Calculated properties

At the r2SCAN+rVV10 level, LiSc2Al5 (213) (I4/mmm) shows a surface energy γ of 1.68 J/m^2.
At the r2SCAN+rVV10 level, C14H15N5O4 (P-1) shows a mean Bader charge on carbon atoms of 0.41 e, a mean Bader charge on hydrogen atoms of 0.11 e, a mean Bader charge on oxygen atoms of -0.86 e and a mean Bader charge on nitrogen atoms of -0.79 e.
According to r2SCAN+rVV10, La3Se4 (I-43d) has a V/N of 26.5 Å³/atom. As measured, La3Se4 (I-43d) has a volume of 26.45 Å³/atom (diffraction).
At the r²SCAN level, BiSc2RuO8 (Cmmm) shows a √⟨u_a²⟩ of Ru at 298 K of 0.057 Å, a u_rms(Ru) along b at 298 K of 0.054 Å, a root mean square atomic displacement (Ru, ∥ c, 298 K) of 0.048 Å, a √⟨u_a²⟩ of O at 298 K of 0.082 Å, a u_rms(O) along b at 298 K of 0.089 Å and a root mean square atomic displacement (O, ∥ c, 298 K) of 0.072 Å.
According to r2SCAN+rVV10 with HSE06 band edges, a S antisite on the Hg site in zinc-blende HgS (in the growth that favours it most) (remark: further charges may be stable) has a formation energy (charge +2, Fermi level at VBM) of 0.79 eV, a formation energy (charge +1, Fermi level at VBM) of 0.93 eV and a formation energy (charge 0, Fermi level at VBM) of 1.22 eV.
At the rev-vdW-DF2 level, Pb4CdS5 (100) (Immm) (8.2 Å film) (remark: doubtful: the cells may differ in a second way, such as a distortion that only some of them made, so their differences needn't come from the stated change) shows a calculated minimum direct energy gap of 1.282 eV.
At the r²SCAN level, SrNdCuS3 (Pnma) shows a theoretical density of 4.71 g/cc and an E_hull (compound itself excluded from the hull) of -22 meV atom⁻¹.
According to GGA-PBEsol, Ta2CrZn (P4/mmm) has a calculated E_gap of 0.00 eV.
At the r²SCAN level, La2RuAu3Al4 (P-4m2) shows a Drude plasma frequency of 3.48 eV, an rms Fermi velocity ⟨v_F²⟩^(1/2) of 4.44 ×10⁵ m/s, a product of resistivity and mean free path of 19.8 ×10⁻¹⁶ Ω m², a smallest principal plasma frequency of 2.31 eV, a maximum plasma frequency of 3.94 eV and a ρλ product along the best axis of 15.6 ×10⁻¹⁶ Ω m².
According to r²SCAN, CuMnSnS4 (Imma) has a logarithmic derivative of the magnetic moment with respect to volume of 0.55 and a bulk modulus of 80.6 GPa.
According to r2SCAN with HSE06 band edges, the Si (111)/YGa2 interface (remark: this method failed its lab check) has a φ_Bn of 0.07 eV and a φ_Bp of 1.05 eV.
According to r2SCAN + SOC, RhGeTe (P2_1/c) has a valence-band spin splitting Δ_v of 0.00 meV, a VB spin-splitting coefficient α of 0.00 eV Å, a SOC-induced conduction-band spin splitting of 0.00 meV and a spin-splitting parameter α of the conduction band of 0.00 eV Å.